Q: What does HSE06 give for Cu$_{2}$NiSn (space group F$\bar{4}$3m)?
A: The formation energy is -0.1 eV/atom.
In experiments on Cu2NiSn (alloy, Fm-3m), the formation enthalpy is -56.39 kJ/mol (298 K, tin solution drop calorimetry).

Task: estimate the r2SCAN+D3(BJ) result for ScAlWO$_{6}$ (space group P$\bar{3}$1c) (remark: doubtful).
Answer: electron effective mass 1.13 m_e

Task: estimate the r2SCAN+rVV10 and r2SCAN result for anti-Ruddlesden-Popper Ca4Sb2O (space group I4/mmm).
Answer: strongest infrared line 353 cm-1, strongest infrared line's intensity 1583 km/mol, total infrared intensity 3832 km/mol and highest polar longitudinal frequency 399 cm-1

Task: estimate the r²SCAN result for La$_{6}$Ag$_{2}$Au (space group P$\bar{3}$m1).
Answer: interband ε2 (0.5 eV) 106, interband ε2 (0.75 eV) 49, interband ε2 (1 eV) 36, interband ε2 (1.25 eV) 28, interband ε2 (1.5 eV) 29 and interband ε2 (2 eV) 18

Q: What does DD-RSH-CAM give for the point defect $\mathrm{P_{Ge}}$ in NbRhGe (space group F$\bar{4}$3m) (remark: further charges may be stable)?
A: The transition level above valence band (+1/0) is 1.06 eV and the transition level below conduction band (+1/0) is 0.00 eV.

Q: What does r2SCAN+U give for Ba$_{4}$TiNb$_{3}$O$_{12}$ (space group Im$\bar{3}$m)?
A: The volume is 14 Å³/atom.

Q: What does MACE-MPA-0 (machine-learned potential) give for Au2CdGeTe4 (space group Amm2)?
A: The volume is 33 Å³/atom.

Task: estimate the r²SCAN result for La$_{2}$RhCuAu (space group P2$_{1}$/m).
Answer: states at the Fermi level 0.68 per eV per atom

Task: estimate the r²SCAN result for Nb$_{2}$Mo$_{8}$Ga (space group C2/m).
Answer: formation energy 0.0 eV/atom

Task: estimate the r2SCAN + spin-orbit coupling result for Nb$_{3}$Fe$_{8}$In (space group P3m1).
Answer: spin magnetisation 1.18 T

Task: estimate the r2SCAN+rVV10 with HSE06 band edges result for the point defect $\mathrm{v_{S}}$ in ordered MgTe$_{0.25}$Se$_{0.5}$S$_{0.25}$ (space group P$\bar{4}$m2).
Answer: transition level above valence band (+2/+1) 1.12 eV, transition level below conduction band (+2/+1) 1.74 eV, transition level above valence band (+1/0) 1.20 eV and transition level below conduction band (+1/0) 1.66 eV

Q: What does HSE06 give for Rb$_{6}$GeCl$_{8}$ (space group R$\bar{3}$)?
A: The calculated least direct gap is 5.11 eV and the calculated band gap with spin-orbit coupling is 4.99 eV.

Q: What does r²SCAN give for the 2p core orbital of silicon in AgAlSi$_{2}$O$_{6}$ (space group C2/c) (reference: silicon, in space group 227)?
A: The binding energy from the valence band top is 101.07 eV, the binding energy shift is 2.28 eV, the initial state part of the shift is -0.20 eV and the screening part of the shift is 2.49 eV.

Q: What does PBEsol give for HgMg$_{2}$S$_{2}$Se (space group R3m)?
A: The volume is 25 Å³/atom.

Q: What does r2SCAN+DMFT at 600 K with a fixed double counting give for NbCo$_{2}$ (space group C2/m) (double counting: fixed, bands: r2scan, kelvin: 600)?
A: The magnetic ions' share of the states at the poorer edge of the gap by DMFT, taken as 0 if there is no gap or a wide band sets it is 0.00 %.

Task: estimate the r2SCAN+rVV10 result for AgInTe$_{2}$(001) deposited on CaO$_{2}$(001).
Answer: work of separation 0.72 J/m², shortest distance across 2.12 Å and interface dipole 1.25 eV